{"compound": "Nb₉Se", "space_group": "P4/mmm", "method": "r²SCAN+rVV10", "volume [Å³/atom]": 17.7}
{"compound": "Ni₂Rh", "space_group": "Immm", "method": "GGA-PBE", "density [g/cm³]": 10.02, "energy above competing phases [meV/atom]": 26, "cohesive energy [eV/atom]": 5.05, "states at Fermi level [per eV per atom]": 1.01}
{"compound": "ordered Hg₀.₅Cd₀.₅Se", "space_group": "R3m", "method": "PET-OMAD-S (machine-learned potential)", "bulk modulus [GPa]": 51}
{"compound": "MgSO4", "space_group": "I-4", "method": "GGA-PBEsol", "volume [Å³/atom]": 17.3, "measured": "MgSO4 (Pnma): volume = 11.30 Å³/atom (4 K, diffraction)"}
{"compound": "epsilon-iron monosilicide", "space_group": "P2₁3", "method": "GGA-PBE", "formation energy [eV/atom]": -0.51, "measured": "formation enthalpy = -18.8 kcal/mol (293 K, aluminium solution calorimetry)"}
{"compound": "Ca₂VO₄", "space_group": "I4/mmm", "method": "r²SCAN+U", "volume [Å³/atom]": 12.1}
{"compound": "Cs4MoO5", "space_group": "I4", "method": "r²SCAN", "electronic permittivity by r2SCAN": 3.26}
{"compound": "CsPdBr₃", "space_group": "Immm", "method": "r²SCAN+rVV10", "volume [Å³/atom]": 36.1}
{"compound": "Sr₅Mn₃O₈", "space_group": "F222", "method": "r²SCAN+U", "density [g/cm³]": 5.13}
{"compound": "LaYRu₆B₄", "space_group": "P6/mmm", "method": "r²SCAN+rVV10", "density of states within about 0.4 eV of the Fermi level [states/eV per atom]": 0.678}
{"compound": "tetragonal lead(II) titanate", "system": "wavelength: 1064", "method": "at 1064 nm, r²SCAN carried to HSE06's gap by Miller's rule", "largest phase-matched effective d at 1064 nm [pm/V]": 0.00, "phase-matched d²/n³ at 1064 nm [pm²/V²]": 0.00, "powder's d at 1064 nm [pm/V]": 15.74, "largest d for like polarisations at 1064 nm [pm/V]": 18.54}
{"compound": "SrMn₂Sb₂", "space_group": "I4/mmm", "system": "double counting: following, kelvin: 600", "method": "PBEsol+DMFT at 600 K, paramagnetic", "paramagnet's gap by DMFT [eV]": 0.2, "paramagnet's largest lasting local moment along one axis by DMFT [μB]": 4.6, "largest instantaneous local moment along one axis by DMFT [μB]": 4.66}
{"compound": "Cs2ScInBr6", "space_group": "Fm-3m", "method": "r²SCAN+rVV10 with independent particles and HSE06's gap, where absorption reaches 1 per μm", "photon energy at which absorption reaches 1 per μm [eV]": 3.16}
{"compound": "LuMgCuAs2", "space_group": "P3m1", "method": "HSE", "formation energy [eV/atom]": -0.93}
{"compound": "ScMnBe", "space_group": "Imma", "method": "r²SCAN", "volume [Å³/atom]": 14.9}
{"compound": "Cs₂Po", "space_group": "P6̄2m", "method": "r²SCAN+rVV10", "volume [Å³/atom]": 54.5}
{"compound": "U₃TiSb₅", "space_group": "P6₃/mcm", "method": "r²SCAN", "density [g/cm³]": 9.87, "energy above competing phases [meV/atom]": -62, "cohesive energy [eV/atom]": 4.45, "states at Fermi level [per eV per atom]": 0.62}
{"compound": "SrThSb", "space_group": "P4/nmm", "method": "r²SCAN+rVV10", "density [g/cm³]": 7.14, "energy above competing phases [meV/atom]": 103, "cohesive energy [eV/atom]": 4.54, "states at Fermi level [per eV per atom]": 0.68}
{"compound": "Rh₂ZrGa", "space_group": "I4/mmm", "method": "GGA-PBE", "bulk modulus [GPa]": 181}
{"compound": "K₂Cu₃InSe₄", "space_group": "Pmc2₁", "system": "temperature: 300", "method": "Boltzmann equation in PET-MAD, on a structure that the potential relaxed and DFT didn't", "mean width of the phonons, as a share of their frequency, at 300 K by the Boltzmann equation in a learned potential [%]": 16.7}
{"compound": "TmIr₂B", "space_group": "P6₂22", "method": "GGA-PBE", "density [g/cm³]": 15.03, "energy above competing phases [meV/atom]": 63, "states at Fermi level [per eV per atom]": 0.59}
{"compound": "fluorite-type SrCl2", "space_group": "Fm-3m", "method": "r²SCAN", "electronic permittivity by r2SCAN": 2.79, "measured": "electronic permittivity = 2.86 (single crystal, 300 K, from classical oscillator fit to measured reflectivity, far-infrared reflectivity)"}
{"compound": "AuSbTe", "space_group": "P3m1", "method": "r²SCAN+rVV10", "formation energy [eV/atom]": -0.08}
{"compound": "ordered Ta₀.₅Nb₀.₅BO₄", "space_group": "I4̄m2", "method": "r²SCAN", "electronic permittivity": 5.12, "lowest optical vibration at Γ [cm⁻¹]": 156, "highest vibration at Γ, with the longitudinal shift [cm⁻¹]": 1154}